| Compound | Symmetry | Functional | Remark | Result | experimental value |
|---|---|---|---|---|---|
| SbScF6 | R-3 | PBEsol | - | Voigt–Reuss–Hill shear modulus 14.08 GPa; Hill Young's modulus EH 26.64 GPa; stiffness matrix element C11 26.52 GPa; stiffness matrix element C12 -13.39 GPa; stiffness matrix element C13 6.15 GPa | - |
| Ga2Al2As3Bi | Cmm2 | PET-OMAD-S (machine-learned potential) | - | Voigt–Reuss–Hill shear modulus 30.02 GPa; Hill Young's modulus EH 76.46 GPa; ν (Hill average) 0.273; speed of sound (longitudinal, polycrystalline) 4.288 km/s; vt (polycrystal) 2.395 km/s; Debye temperature derived from elastic moduli 271.9 K | - |
| GaSb | - | r²SCAN | - | Voigt–Reuss–Hill shear modulus 33.01 GPa; Hill Young's modulus EH 81.73 GPa; stiffness matrix element C11 82.88 GPa; stiffness matrix element C12 36.54 GPa; stiffness matrix element C44 41.84 GPa; ν (Hill average) 0.238 | shear modulus = 34 GPa (polycrystal, 298 K), Young's modulus = 76 GPa (cubic, 298 K), C11 = 88.87 GPa (single crystal, 293 K, ultrasonic), C12 = 40.4 GPa (ZnS type, single crystal, adiabatic), C44 = 43.22 GPa (single crystal, 300 K), Poisson's ratio = 0.3 (sphalerite) |
| SrCaBiI | R3m | PET-OMAD-S (machine-learned potential) | - | Voigt–Reuss–Hill shear modulus 13.02 GPa; Hill Young's modulus EH 32.82 GPa; stiffness matrix element C11 44.89 GPa; stiffness matrix element C12 16.26 GPa; stiffness matrix element C13 14.25 GPa; stiffness matrix element C33 30.13 GPa | - |
| Al2NiRu2Ti | Cmmm | PET-OMat-S (machine-learned potential) | - | Voigt–Reuss–Hill shear modulus 99.08 GPa; Hill Young's modulus EH 253.6 GPa; ν (Hill average) 0.280; speed of sound (longitudinal, polycrystalline) 6.588 km/s; vt (polycrystal) 3.644 km/s; Debye temperature derived from elastic moduli 508.2 K | - |
| HfPdNiCu | Pmmm | PET-OMat-S (machine-learned potential) | - | Voigt–Reuss–Hill shear modulus 38.84 GPa; Hill Young's modulus EH 107.8 GPa; ν (Hill average) 0.388; speed of sound (longitudinal, polycrystalline) 4.282 km/s; vt (polycrystal) 1.831 km/s; Debye temperature derived from elastic moduli 252.1 K | - |
| Cu3Nb | Fm-3m | PET-MAD-S 1.6 (machine-learned potential) | - | Voigt–Reuss–Hill shear modulus 42.64 GPa; Hill Young's modulus EH 117.7 GPa; stiffness matrix element C11 246.8 GPa; stiffness matrix element C12 92.59 GPa; stiffness matrix element C13 152.8 GPa; stiffness matrix element C33 187.2 GPa | - |
| AgAlBa2O4 | P4/mmm | r²SCAN | - | Voigt–Reuss–Hill shear modulus 43.55 GPa; Hill Young's modulus EH 114.4 GPa; stiffness matrix element C11 156.5 GPa; stiffness matrix element C12 86.32 GPa; stiffness matrix element C13 68.45 GPa | - |
| rock-salt BeO | - | PET-OMat-S (machine-learned potential) | - | Voigt–Reuss–Hill shear modulus 109.2 GPa; Hill Young's modulus EH 279.4 GPa; stiffness matrix element C11 247.5 GPa; stiffness matrix element C12 192.9 GPa; stiffness matrix element C44 248.1 GPa; ν (Hill average) 0.279 | BeO (P63mc): shear modulus = 161.8 GPa (polycrystal, 298 K), Young's modulus = 400 GPa (ceramic, hot pressed); BeO (hexagonal, P63mc): Poisson's ratio = 0.26 (ceramic, 99.5% pure) |
| Zn2Mg2Sr | I4/mmm | PET-MAD-S 1.6 (machine-learned potential) | - | Voigt–Reuss–Hill shear modulus 16.24 GPa; Hill Young's modulus EH 42.48 GPa; stiffness matrix element C11 44.13 GPa; stiffness matrix element C12 32.67 GPa; stiffness matrix element C13 31.44 GPa; stiffness matrix element C33 52.95 GPa | - |
| Au4Ru4MoTa3 | Imm2 | MACE-MPA-0 (machine-learned potential) | - | Voigt–Reuss–Hill shear modulus 51.41 GPa; Hill Young's modulus EH 141.7 GPa; largest normal-mode wavenumber at the simulation cell's Brillouin-zone center 169.2 cm^-1; ν (Hill average) 0.378; speed of sound (longitudinal, polycrystalline) 4.114 km/s; vt (polycrystal) 1.820 km/s | - |
| UAsS | P4/nmm | r²SCAN | doubtful | Voigt–Reuss–Hill shear modulus 56.98 GPa; Hill Young's modulus EH 140.1 GPa; stiffness matrix element C11 160.3 GPa; stiffness matrix element C12 74.09 GPa; stiffness matrix element C13 40.70 GPa; stiffness matrix element C33 149.7 GPa | - |